First-principles data

KInW2O8 (space group P-3m1)
functional: r2SCAN
gap slope with pressure: 29.4 meV/GPa
calculated gap slope with log volume: -0.94 eV
calculated least direct gap slope with log volume: -1.18 eV
hydrostatic bulk modulus: 32.2 GPa

ZrSe2I2 (space group C2/m), free-standing 2D crystal, 1L
functional: LDA
surface ionization energy: 5.96 eV

ScTiSbO6 (space group Pna21)
functional: r2SCAN+rVV10
calculated band gap: 3.05 eV

TaMnB3 (space group Cmcm)
functional: r2SCAN with spin–orbit coupling
magnetic anisotropy constant: 1.09 MJ/m³
magnetic anisotropy energy: 0.30 meV per magnetic atom

CrMnIr6 (space group P-6m2)
functional: r2SCAN
field gradient Vzz (Cr): -0.52 ×10²¹ V/m²
field gradient's asymmetry (Cr): 0.25
quadrupole coupling size (Cr): 1.87 MHz
highest NQR line (Cr): 0.944 MHz
field gradient Vzz (Mn): 1.06 ×10²¹ V/m²

Ca2MgCr2O8·2H2O (space group P-1)
functional: r2SCAN+U
hole mass (at 20° from [110]): 3.7 m_e
hole mass (at 16° from c): 11 m_e
hole mass (at 9° from [1−10]): 28 m_e

Cs2CdHfTe4 (space group Fddd)
functional: r2SCAN+rVV10
energy above hull: 16 meV/atom
cohesive energy: 3.50 eV/atom
density: 5.20 g/cm³
formation energy with spin-orbit coupling: -1.044 eV/atom

barium titanate (BaTiO3) (space group P21/m)
functional: r2SCAN
remark: without LO-TO splitting
highest zone-center phonon frequency: 811 cm-1
observed: BaTiO3 (P4mm): highest zone-centre phonon = 515 cm⁻¹ (single crystal, Raman)

Ca2NbIr4Ge3 (space group P-4m2)
functional: r2SCAN
unscreened plasma energy of free electrons: 2.70 eV
least unscreened plasma energy over polarisations: 1.44 eV
lowest plasmon: 16.01 eV
sunlight absorbed by an opaque piece: 50 %
daylight through a 10 nm film: 30 %
width of hyperbolic range: 0.00 eV

ZnAlON (space group Pmc21)
functional: Boltzmann equation in r2SCAN
share of the lattice thermal conductivity that is tunnelling between modes at 300 K by the Boltzmann equation in r2SCAN: 0.42 %
ratio of the best direction's lattice thermal conductivity to the worst's at 300 K by the Boltzmann equation in r2SCAN: 1.58
lattice thermal conductivity in its worst direction at 300 K by the Boltzmann equation in r2SCAN: 25.59 W/(m K)
mean width of the phonons, as a share of their frequency, at 300 K by the Boltzmann equation in r2SCAN: 0.96 %
mean lattice thermal conductivity at 300 K by the Boltzmann equation in r2SCAN: 31.22 W/(m K)

Li2AgAuTiS4 (space group I222)
functional: r2SCAN+D3(BJ)
remark: doubtful: the cell and its end members may not have kept one structure
energy of mixing from Li2Ag2TiS4 and Li2Au2TiS4 in the I-42m structure: -0.353 meV/atom

LaAcSn6 (space group P4/mmm)
functional: r2SCAN
mean Bader basin volume (La): 23.2 Å³
mean Bader basin volume (Ac): 25.8 Å³
mean Bader basin volume (Sn): 30.0 Å³

niobium disulfide (NbS2) (space group P-6m2), at 3 gigapascals
functional: LDA
density of states within about 0.2 eV of the Fermi level: 0.905 states/eV per atom
mean Fermi velocity: 2.603 10⁵ m/s

CaCuSi4O10 (space group P4/ncc)
functional: r2SCAN
magnetisation: 0.058 T

SrGaNbO5 (space group C2/c), p-type carriers
functional: r2SCAN with spin–orbit coupling
Seebeck coefficient at 300 K (doping 1e+18 per cm³): 702 μV/K
Seebeck coefficient at 300 K (doping 1e+19 per cm³): 504 μV/K
Seebeck coefficient at 300 K (doping 1e+20 per cm³): 308 μV/K
Seebeck coefficient at 300 K (doping 1e+21 per cm³): 127 μV/K

ordered ZnTe0.25S0.75 (space group R3m), temperature: 300, grain: 20, mass of: Zn, mass: 112.4
functional: Boltzmann equation in r2SCAN+rVV10, with Zn's mass set to 112.4
mean lattice thermal conductivity in grains of 20 nm at 300 K by the Boltzmann equation in r2SCAN, with one element's mass changed: 2.43 W/(m K)

Cs2Rb2BeSb2 (space group R-3m)
functional: r2SCAN+rVV10 shifted to the HSE06 gap
refractive index at 589 nm (across c): 2.50
refractive index at 589 nm (along c): 3.41

SrScSi4N7 (space group P63mc), n-type conduction
functional: r2SCAN with spin–orbit coupling
Seebeck coefficient at 900 K (doping 1e+18 per cm³): -778 μV/K
Seebeck coefficient at 900 K (doping 1e+19 per cm³): -580 μV/K
Seebeck coefficient at 900 K (doping 1e+20 per cm³): -383 μV/K
Seebeck coefficient at 900 K (doping 1e+21 per cm³): -196 μV/K

BaNbAsO6 (space group P312)
functional: HSE06
calculated least direct gap: 3.71 eV
calculated band gap with spin-orbit coupling: 3.70 eV

Sc8CP3S3 (space group R-3m)
functional: r2SCAN
mean Bader charge (Sc): 1.61 e
mean Bader charge (C): -2.25 e
mean Bader charge (P): -1.95 e
mean Bader charge (S): -1.59 e

Sr2YInS5 (space group Cmc21)
functional: r2SCAN
field gradient Vzz (Y): -2.36 ×10²¹ V/m²
field gradient's asymmetry (Y): 0.52
field gradient Vzz (In): 15.8 ×10²¹ V/m²
field gradient's asymmetry (In): 0.67
quadrupole coupling size (In): 296 MHz
highest NQR line (In): 47.4 MHz

Hf6PtSb2 (space group P-62m)
functional: r2SCAN
states at Fermi level with spin-orbit coupling: 0.49 per eV per atom

CsCoRhSe3 (space group P21/m)
functional: r2SCAN+rVV10
hole mass (at 12° from c): 1.5 m_e
hole mass (along b): 5.9 m_e
hole mass (at 12° from the normal to the bc plane): 7.0 m_e

η-carbide-type Ti3Cu3O, In at infinite dilution
functional: r2SCAN
remark: it replaces Cu
heat of solution at saturation: 0.36 eV
change of volume: 9.3 Å³ per solute atom